SevenNet-l3i5 (machine-learned potential) run on monoclinic ZnSnO3 (zinc tin oxide) (space group C2/m) finished: volume = 14.3 Å³ per atom
HSE run on SrAs2O6 (space group P-31m) finished: volume = 12.4 Å³ per atom
r2SCAN+rVV10 run on rock-salt TlCl (space group Fm-3m) finished: volume = 32.2 Å³ per atom [observed: TlCl (Pm-3m): volume = 29.68 Å³/atom (diffraction)]
r2SCAN+D4 run on WO2Br2 (space group Cc) finished: volume = 22.5 Å³ per atom
r²SCAN run on monoclinic AcCoN3 (actinium cobalt nitride) (space group C2/m) finished: volume = 16.8 Å³ per atom
GGA-PBEsol run on cubic Li3Sb (lithium antimonide) (space group Fm-3m) finished: volume = 17.1 Å³ per atom [observed: volume = 17.64 Å³/atom (diffraction)]
GGA-PBEsol run on ScInO3 (space group R32), at 2 GPa finished: volume = 12.0 Å³ per atom
CHGNet 0.3.0 (machine-learned potential) run on rhombohedral intermetallic AlCu (space group R-3m) finished: volume = 13.9 Å³ per atom [observed: AlCu (C2/m): volume = 14.03 Å³/atom (diffraction)]
LDA run on BN (space group P-6m2) finished: volume = 8.6 Å³ per atom [observed: BN (F-43m): volume = 5.91 Å³/atom (diffraction)]
r²SCAN run on orthorhombic intermetallic ScPtGa (space group Pnma) finished: volume = 17.2 Å³ per atom
r²SCAN run on pirquitasite (Ag2ZnSnS4) (space group I-4) finished: volume = 23.0 Å³ per atom
r2SCAN+rVV10 run on orthorhombic Li2VO2N (space group Cmcm) finished: volume = 11.0 Å³ per atom
CHGNet 0.3.0 (machine-learned potential) run on hcp Hf finished: volume = 22.4 Å³ per atom [observed: volume = 22.35 Å³/atom (diffraction)]
r²SCAN run on trigonal RbSc(SO4)2 (space group P-3m1) finished: volume = 15.9 Å³ per atom
LAK run on trigonal InAl2P3 (indium aluminum phosphide) (space group P3m1) finished: volume = 22.6 Å³ per atom
r²SCAN run on hexagonal TiVC2 (titanium vanadium carbide) (space group P63/mmc), spin-unpolarized finished: volume = 9.5 Å³ per atom
GGA-PBEsol run on hexagonal intermetallic ZnCu (space group P63/mmc) finished: volume = 12.4 Å³ per atom [observed: ZnCu (Pm-3m): volume = 12.77 Å³/atom (diffraction)]
r²SCAN run on C15 YNi2 finished: volume = 15.1 Å³ per atom [observed: volume = 15.26 Å³/atom (diffraction)]
r²SCAN run on orthorhombic Li2TiO3 (lithium titanium oxide) (space group Immm) finished: volume = 8.5 Å³ per atom [observed: Li2TiO3 (C2/c): volume = 8.86 Å³/atom (diffraction)]
r2SCAN+D3(BJ) run on zincblende BeS finished: volume = 14.3 Å³ per atom
CHGNet 0.3.0 (machine-learned potential) run on CsCl-type AuZn, P = 5 GPa finished: volume = 15.6 Å³ per atom [observed: AuZn (Pm-3m) at ambient pressure: volume = 15.48 Å³/atom (diffraction)]
GGA-PBE run on hexagonal ordered InGa0.5Al0.5O3 (space group P-6m2), -2.25% (0001) biaxial strain finished: volume = 11.3 Å³ per atom
r²SCAN run on B-type Nd2O3 finished: volume = 15.8 Å³ per atom [observed: Nd2O3 (P321): volume = 15.35 Å³/atom (diffraction)]
r2SCAN+U+rVV10 run on O1-NiO2 (space group P-3m1) finished: volume = 9.6 Å³ per atom
GGA-PBE run on orthorhombic Na3AlH4I2 (space group Cmc21) finished: volume = 32.0 Å³ per atom
r²SCAN run on orthorhombic La2Co2O5 (lanthanum cobalt oxide) (space group Pmc21) finished: volume = 13.6 Å³ per atom
HSE run on tetragonal Rb2AgInF6 (rubidium silver indium fluoride) (space group I4/m) finished: volume = 18.1 Å³ per atom
r²SCAN run on tetragonal GaBP2 (space group P-4m2) finished: volume = 15.8 Å³ per atom
r²SCAN run on HfTi2NbN4 (space group P-6m2) finished: volume = 10.3 Å³ per atom
PET-OMAD-S (machine-learned potential) run on Ni2B (space group I4/mcm) finished: volume = 8.5 Å³ per atom [observed: volume = 8.82 Å³/atom (diffraction)]
r²SCAN run on rocksalt SrTe (space group Fm-3m) finished: volume = 37.8 Å³ per atom
r2SCAN+U run on triclinic Li3CoFe3O8 (lithium cobalt iron oxide) (space group P1) finished: volume = 11.9 Å³ per atom